First-principles data

When CuGeS7Sm3 [P6_3] is calculated with DFT (r2SCAN), the formation energy is -1.71 eV per atom.
We ran DFT (r2SCAN) on CaCd3Sb4Sr2 [I-42d] and found that its formation energy is -0.69 eV per atom.
We ran HSEsol on Mg2N2Pd [Cmc2_1] and found that its magnetic moment is 0.00 μB per atom.
When Al2CuTi [P4/mmm] is calculated with MACE-MPA-0 (machine-learned potential), the lowest optical phonon at the zone centre (negative if imaginary) is 150.2 cm⁻¹.
We ran DFT (r2SCAN) on Ca3Hg2I6 [R-3m] and found that its density-of-states mass of the electrons is 3.04 mₑ, its electron mass in the lightest direction is 1.00 mₑ, its electrons' distance to the next band at their edge is 0.17 eV, its density-of-states mass of the holes is 10.67 mₑ, its hole mass in the lightest direction is 5.39 mₑ and its holes' distance to the next band at their edge is 1.51 eV.
We ran hybrid DFT (HSE06) on In2Ni7O26Si8 [P1] and found that its calculated least direct gap is 4.95 eV and its density is 4.83 g/cm³.
When CoCu3Ti2W2 [I4mm] is calculated with DFT-PBEsol, the density of states within about 0.2 eV of the Fermi level is 0.836 states/eV per atom.
We ran DFT (r2SCAN) on C2VW [R3m] and found that its volume is 9.7 Å³ per atom.
When Ti3B4N [R-3m] is calculated with DFT-PBE, the density is 4.72 g/cm³, the energy above competing phases is 49 meV/atom, the cohesive energy is 6.94 eV/atom and the states at Fermi level is 0.41 per eV per atom.
We ran PET-OMAD-S (machine-learned potential) on PtRh [P4/mmm] and found that its shear modulus (Hill average) is 127.1 GPa, its Young's modulus (Hill average) is 331.2 GPa, its highest zone-centre vibration of the computed cell is 223.4 cm⁻¹, its energy of mixing from Pt and Rh in the Fm-3m structure is -29.89 meV/atom, its Poisson's ratio (Hill average) is 0.303 and its longitudinal speed of sound in a polycrystal is 5.079 km/s.
We ran HSE06@PBE on Al2S3 [Cc] (on the lattice of Ga2S3) and found that its calculated band gap is 3.93 eV. Measurements on unstrained Al2S3 (α, P61) find a band gap of 4.1 eV (300 K).
When AgBiS2 [P3_121] is calculated with r2SCAN+rVV10, the volume is 22.6 Å³ per atom. When AgBiS2 (P-3m1) is measured, the volume is 22.79 Å³/atom (diffraction).